DFT results

| Compound | Space group | Theory | Result | experiment |
|---|---|---|---|---|
| K₂BrCl | I4₁/amd, No. 141 | HSEsol | calculated direct band gap 5.86 eV; mass density 2.45 g/cc | - |
| CaMg2As2 | P-3m1 | HSE06+D3 | calculated direct band gap 2.68 eV; mass density 3.59 g/cc; energy above the convex hull of competing phases -115 meV atom⁻¹ | density = 3.4 g/cm³ (Al2CaSi2 type, X-ray density) |
| HgGe(BO₃)₂ | R3̄, No. 148 | hybrid DFT (HSE06) | calculated direct band gap 4.11 eV | - |
| double perovskite Sr₂MgTeO₆ | I4/m, No. 87 | hybrid DFT (HSE06) | calculated direct band gap 4.73 eV; mass density 5.66 g/cc; energy above the convex hull of competing phases -51 meV atom⁻¹ | - |
| K₂CuSb | Cmcm, No. 63 | hybrid DFT (HSE06) | calculated direct band gap 1.98 eV | - |
| Bi₂Ge₇Te₁₀ | R3m, No. 160 | hybrid DFT (HSE06) | calculated direct band gap 0.28 eV | - |
| Pb₂MnF₆ | Cmce, No. 64 | r2SCAN+U | calculated direct band gap 2.78 eV | - |
| SrIBr | Pnma | HSE06+D3 | calculated direct band gap 4.48 eV; mass density 5.14 g/cc; energy above the convex hull of competing phases -16 meV atom⁻¹ | optical gap = 5.7 eV (78 K) |
| AgPbAuO2 | C2/c | hybrid DFT (HSE06) | calculated direct band gap 1.71 eV | - |
| Y₃Ag₃Sn₂Se₈ | R3̄m, No. 166 | hybrid DFT (HSE06) | calculated direct band gap 0.73 eV | - |
| Na2ThSb2 | P-3m1 | hybrid DFT (HSE06) | calculated direct band gap 1.61 eV | - |
| 1T-ZrS2 | P-3m1 | hybrid DFT (HSE06) | calculated direct band gap 2.45 eV | - |
| MgTlSb | P4/nmm | hybrid DFT (HSE06) | calculated direct band gap 1.23 eV | - |
| Sr₃Ru(CN)₄ | R3m, No. 160 | r2SCAN+rVV10 | calculated direct band gap 2.01 eV | - |
| Mg3CdZnTe5 | R3m | hybrid DFT (HSE06) | calculated direct band gap 2.14 eV | - |
| Lu₂UO₅ | Cm, No. 8 | DFT (r2SCAN) | calculated direct band gap 0.75 eV | - |
| PbNi(SeO3)2 | Cmc21 | r2SCAN+U | calculated direct band gap 3.77 eV | - |
| K₅CuSb₂ | P6₃/mmc, No. 194 | hybrid DFT (HSE06) | calculated direct band gap 1.22 eV | - |
| LiCa2ScO4 | I4/mmm | DFT (r2SCAN) | calculated direct band gap 4.27 eV | - |
| Sc2Mo3O12 | Pbcn | DFT (r2SCAN) | calculated direct band gap 4.13 eV | - |
| Ag₂HgGeSe₄ | Pmn2₁, No. 31 | hybrid DFT (HSE06) | calculated direct band gap 0.58 eV | - |
| Mg4ZnO5 | I4/mmm | hybrid DFT (HSE06) | calculated direct band gap 5.48 eV | - |
| (HF)₃(NF₃) | R3, No. 146 | hybrid DFT (HSE06) | calculated direct band gap 9.18 eV | - |
| Hg₃TeI | C2/m, No. 12 | rev-vdW-DF2 | calculated direct band gap 0.73 eV | - |